trigonal NaInTe2 in P-3m1 by r2SCAN => volume 30 Å³/atom; vs experiment: NaInTe2 (I4/mcm): volume = 31.53 Å³/atom (diffraction)
tetragonal Bi3O2S3 in I4/mmm by r²SCAN+rVV10 => volume 21 Å³/atom; vs experiment: volume = 20.31 Å³/atom (diffraction)
tetragonal K2GeI2Cl2 in I4/mmm by r²SCAN+rVV10 => volume 34 Å³/atom
hexagonal PbTaSe2 in P-6m2 by r²SCANh => volume 24 Å³/atom; vs experiment: volume = 23.96 Å³/atom (diffraction)
orthorhombic WTi3C4 in Amm2 by PBEsol => volume 13 Å³/atom
tetragonal ScNb2MoC3H in P4/mmm by PBEsol => volume 11 Å³/atom
orthorhombic GeTe2F12 in Pnnm by r2SCAN => volume 16 Å³/atom
monoclinic CsPuSnSe3 in P2_1/m by r²SCAN+rVV10 => volume 35 Å³/atom
orthorhombic Ba3Au2Zn3 in Cmcm by r2SCAN => volume 30 Å³/atom
monoclinic LuZrF7 in P2_1 by r2SCAN => volume 15 Å³/atom
Mg2CdZnS4 in P3m1, P3m1 order with 10% unlike pairs by r2SCAN => volume 22 Å³/atom
trigonal Hf2CCl2 in P-3m1 by r²SCAN+D4 => volume 18 Å³/atom
orthorhombic Y2SbSe in Pmmn by r²SCAN+rVV10 => volume 27 Å³/atom
cubic RbKHgTe in F-43m by PBEsol => volume 36 Å³/atom
orthorhombic YMgCu10 in Pmmm by r2SCAN => volume 14 Å³/atom
orthorhombic HfZrPd2 in Amm2 by r2SCAN => volume 19 Å³/atom
Pt2Al in Pmma, -1.5% biaxial strain in the (001) plane by r2SCAN => volume 14 Å³/atom
Mg2SnSiN4 in I-4, -4.5% biaxial strain in the (001) plane by LDA => volume 12 Å³/atom
orthorhombic HfZr2PdCu2Al3 in Amm2 by r2SCAN => volume 17 Å³/atom
hexagonal KCdCO3F in P-6m2 by PBEsol => volume 14 Å³/atom; vs experiment: volume = 14.44 Å³/atom (293 K, diffraction)
orthorhombic Mg2GaSi in Amm2, -2.25% [100] uniaxial strain by PBEsol => volume 19 Å³/atom
rhombohedral NaRhF6 in R-3 by AM05 => volume 15 Å³/atom
tetragonal Mg5Al16O3 in I4/mmm by r2SCAN => volume 15 Å³/atom
triclinic Zn4HfSn3O12 in P-1 by PBEsol => volume 11 Å³/atom
tetragonal cadmium germanium arsenide in P-4m2 by r2SCAN => volume 25 Å³/atom
tetragonal YCu2Au4 in I4/mmm by r2SCAN => volume 18 Å³/atom
orthorhombic La2Pd3Ag in Pnma by r2SCAN => volume 22 Å³/atom
Rh2S3 in Pbcn by B3LYP => volume 16 Å³/atom; vs experiment: volume = 15.54 Å³/atom (diffraction)
ZrTaTi2V2Ru2 in P-4m2 by PET-OMat-S (machine-learned potential) => volume 16 Å³/atom
CuFe0.5Al0.5S2 in I-42d, randomly mixed alloy by r2SCAN => volume 18 Å³/atom
GeO2 in Pa-3 by MACE-MPA-0 (machine-learned potential) => volume 9 Å³/atom; vs experiment: GeO2 (P42/mnm): volume = 9.20 Å³/atom (diffraction)
monoclinic HfLi2AgAuHg in Pc, 2/2 superlattice by HSE06 => volume 18 Å³/atom